rutile GeO2 (P42/mnm): calculated and measured properties

Lattice constant a: calculated: HSE06 4.409 Å; optB86b-vdW 4.444 Å; SCAN 4.416 Å; PBE 4.486 Å; r2SCAN 4.414 Å; revPBE+D3 4.451 Å; PBEsol 4.426 Å; PBE0 4.407 Å; r²SCANh 4.393 Å; LDA 4.384 Å; AM05 4.431 Å; revTPSS 4.439 Å; BEEF-vdW 4.493 Å; r²SCAN+D3 4.398 Å | measured: 4.404 Å (tetragonal); 4.407 Å (diffraction); 4.396 Å (298 K, X-ray powder diffraction)
Cohesive energy: calculated: AFQMC on cohesion (with the RPA's size correction) 5.07 eV/atom; PBE 4.91 eV/atom; r2SCAN 5 eV/atom; r²SCAN+rVV10 5.16 eV/atom; diffusion Monte Carlo on cohesion (with LDA's fixed nodes) 5.02 eV/atom; the RPA on formation and cohesion (on r²SCAN's orbitals) 4.81 eV/atom | measured: 340.9 kcal/mol, or 4.928 eV per atom (rutile); 4.9919 eV per atom (tetragonal, 0 K)
Heat capacity at 300 K: calculated: PBEsol 52.35 J/(K mol GeO2); r2SCAN 51.3 J/(K mol GeO2); PET-OMAD-S (machine-learned potential) 52.5 J/(K mol GeO2); r²SCAN, quasi-harmonic to first order, at constant pressure, with the electrons' part, if any 51.3 J/(K mol GeO2); first-order quasi-harmonic phonons in HSE06 (with r²SCAN's k-mesh correction) 51 J/(K mol GeO2) | measured: 50.166 J/(mol K) (heat capacity, crII, 298.15 K); 50.4 J/(mol K) (heat capacity, rutile, 293 K)
Lattice constant c: calculated: revPBE+D3 2.9 Å; r2SCAN 2.877 Å; RPBE 2.915 Å; vdW-DF-cx 2.889 Å; LAK 2.892 Å; BEEF-vdW 2.91 Å; SCAN 2.875 Å; AM05 2.876 Å; B3LYP 2.883 Å; PBE 2.906 Å; PBE0 2.863 Å; HSE06+D3 2.854 Å; LDA 2.872 Å; PBEsol 2.887 Å | measured: 2.865 Å (rutile); 2.852 Å (argutite (tetragonal))